Calculated properties

1. Ba2Pt in No. 166: r2SCAN+rVV10 N(EF) with SOC 0.45 per eV per atom
2. Th3Si2 in No. 127: AM05 atomic volume 24.7 Å^3/atom; vs experiment: volume 25.50 Å³/atom (diffraction)
3. Mg3ZnS4 in No. 215: Boltzmann equation in r2SCAN max-to-min anisotropy ratio of the phonon thermal conductivity at 300 K from r²SCAN BTE calculations 1.00, lattice contribution to the thermal conductivity along the least conducting axis at 300 K, calculated by solving the BTE with the r²SCAN functional 17.72 W/(m·K), mode-averaged phonon linewidth normalized by frequency at 300 K with the r2SCAN meta-GGA 0.8 %, orientation-averaged phonon thermal conductivity at 300 K from r²SCAN Boltzmann transport calculations 17.72 W/(m·K)
4. YAu5 in No. 123: PBEsol (remark: without LO-TO splitting) highest phonon wavenumber at q = 0 (without LO–TO splitting) 188 cm⁻¹
5. CdZn5Te6 in No. 156: r²SCAN (remark: without LO-TO splitting) highest phonon wavenumber at q = 0 (without LO–TO splitting) 199 cm⁻¹
6. hexagonal BN(0001)/rhombohedral KLaO2(0001) heterostructure: r2SCAN+rVV10 with HSE06 band edges VBO (BN − KLaO2) -3.72 eV, CBO (BN − KLaO2) -3.33 eV
7. SnSiO4 in No. 65, under an applied pressure of 15 GPa: r²SCAN wavenumber of the lowest-lying optical phonon at the Brillouin zone centre (negative if imaginary) 107.1 cm⁻¹, average κL at 300 K 44.48 W/(m·K), directionally averaged lattice thermal conductivity at 300 K without isotope scattering 46.57 W/(m·K)
8. P in Pm-3m: r2SCAN+D3(BJ) (remark: doubtful: the k-mesh, or the interpolation on it, may be too coarse) optical reflectivity at a wavelength of 589 nm 85.27 %, refractive index at a wavelength of 589 nm 1.078, extinction coefficient at 589 nm 4.996, refractive index at a wavelength of 193 nm 1.920, extinction coefficient at 193 nm 2.477; vs experiment: P (isometric (colorless or yellow), I-43m): refractive index 2.158 (at 486 nm)
9. Hf3Pd4 in No. 148: r²SCAN wavelength of the reflectance dip 410 nm, dip reflectance 37 %
10. Hf2Co2Zn in Immm: PBEsol+DMFT calculated bandgap energy 0.00 eV
11. LaSbO4 in No. 15: DD-r2SCANH calculated smallest valence-to-conduction band gap at the same k-point 5.157 eV
12. Ca2MgIn in No. 63: r²SCAN real part of the dielectric function at 633 nm -10, Im(ε) at 633 nm 12
13. Hf4Ni15Al in No. 123: r²SCAN calculated bandgap energy 0.00 eV
14. Cu2PbS2Te in No. 44, under an applied pressure of 1.5 GPa: PBEsol (remark: doubtful) cell length b 13.41 Å, cell parameter along the c axis 5.157 Å
15. Tl3YNp2Te6 in C2/m: r2SCAN+rVV10 n-type DOS effective mass 1.8 m_0, effective density of states in the conduction band at 300 K 6e+19 cm^-3, CB1–CB2 separation within the CBM spin channel 0.03 eV, energy separation to the opposite-spin conduction band minimum 0.35 eV, hole eff. mass 0.37 m_0, valence-band density-of-states effective mass 0.25 m_0
16. tetragonal InGaSb2(001) [zincblende (100)]/chalcopyrite CuInTe2(001) heterostructure, coincidence cell 3: r2SCAN+rVV10 with HSE06 band edges (remark: not checked against measurements) VBO (InGaSb2 − CuInTe2) 0.15 eV, CBO (InGaSb2 − CuInTe2) -0.57 eV
17. CrCo6Ga5 in No. 65: r²SCAN resistivity–mean free path product along the worst axis 34.6 ×10⁻¹⁶ Ω m²
18. AgInW2O8 in No. 13: r²SCAN atomic volume 12.6 Å^3/atom; vs experiment: volume 12.95 Å³/atom (diffraction)
19. Ba5Ru2O9(O2) in No. 15: r²SCAN atomic volume 15.5 Å^3/atom
20. CdCo2F6 in No. 162, (10-10) facet, 13.4 Å thick: r²SCAN (remark: doubtful: the cell isn't fully relaxed) conduction band minimum below the vacuum level 3.94 eV
21. Ca5Si2Te2 in No. 64: r2SCAN+rVV10 hole mass parallel to the c-axis 2.3 m_0, hole effective mass along the b axis 2.7 m_0, hole effective mass along [100] 11 m_0
22. MgMnO2 in No. 166, temperature: 300, grain: 20: Boltzmann equation in r2SCAN+U (remark: without scattering by spins) orientation-averaged phonon thermal conductivity at T = 300 K from r²SCAN+U Boltzmann transport calculations 12.78 W/(m·K), smallest principal value of the lattice thermal conductivity tensor at 300 K from the Boltzmann transport equation with r²SCAN+U 11.68 W/(m·K), κL,max/κL,min at 300 K from the r²SCAN+U phonon BTE 1.14, average lattice thermal conductivity at 300 K for a grain size of 20 nm (r2SCAN+U) 6.1 W/(m·K)
23. La3Ir2Pd2Si4 in No. 71: r²SCAN per-atom electron population of the occupied Pd(4d) states 9.2, occupied Pd 4d band center relative to the Fermi level -3.64 eV, per-atom electron population of the occupied Si(3p) states 2.9, occupied Si 3p band center relative to the Fermi level -3.29 eV
24. Sc6AlP2Se3 in No. 12: r²SCAN per-atom electron population of the occupied Sc(3d) states 1.9, occupied Sc 3d band center relative to the Fermi level -2.84 eV, per-atom electron population of the occupied Al(3p) states 2.6, occupied Al 3p band center relative to the Fermi level -1.45 eV, per-atom electron population of the occupied P(3p) states 4.1, occupied P 3p band center relative to the Fermi level -3.43 eV